First-principles data

- ScGaAl2N4 [P-42m]: GGA-PBE cell volume per atom 12 Å3/atom
- Eu2Cr5O10 [P-1]: r²SCAN cell volume per atom 12 Å3/atom
- cubic RuCuAl [F-43m, cubic]: rev-vdW-DF2 cell volume per atom 15 Å3/atom
- rhombohedral Na3AgS2 [R-3c, rhombohedral]: r²SCAN cell volume per atom 23 Å3/atom [experimental value: Na3AgS2 (Ibam): volume 23.06 Å³/atom (diffraction)]
- MoP [P-6m2], at 4 GPa: r²SCAN cell volume per atom 14 Å3/atom [experimental value: MoP (P-6m2) at ambient pressure: volume 14.35 Å³/atom (diffraction)]
- InAl2As3 [I-4m2]: PET-OMAD-S (machine-learned potential) cell volume per atom 25 Å3/atom
- tetragonal CuAl3 [I4/mmm, tetragonal]: EAM (force field) cell volume per atom 16 Å3/atom
- orthorhombic Ag2TeSe2S [Cmc21, orthorhombic]: HSEsol cell volume per atom 25 Å3/atom